Calculated properties

We ran r2SCAN on the silver aluminum indium selenide Ag$_2$AlInSe$_4$ (Pm, No. 6) (1:1 superlattice) and found that its volume is 27 Å³ per atom.
When Co$_4$Y$_2$SiGeAs$_2$ (Amm2, No. 38) is calculated with PBEsol, the volume is 15 Å³ per atom.
We ran r2SCAN on intermetallic Y$_2$CuAl$_3$ (Cm, No. 8) and found that its volume is 20 Å³ per atom.
When the calcium silver phosphide CaAgP (P2$_1$/m, No. 11) is calculated with r2SCAN, the volume is 20 Å³ per atom. Experiment gives CaAgP (P-62m) a volume of 19.93 Å³/atom (diffraction).
When AgAlO2 (Pna21) is calculated with PBEsol, the volume is 13 Å³ per atom. Measurements on it find a volume of 12.73 Å³/atom (diffraction).
When the thallium scandium protactinium telluride Tl$_3$ScPa$_2$Te$_6$ (C2/m, No. 12) is calculated with r2SCAN+rVV10, the volume is 33 Å³ per atom.
We ran MS-PBEl on the gold tin antimonide AuSnSb (P3m1, No. 156) (under an applied pressure of 1.5 GPa) and found that its volume is 24 Å³ per atom.
When GaAl$_2$AsP$_2$ (I-4m2, No. 119) is calculated with LDA, the volume is 21 Å³ per atom.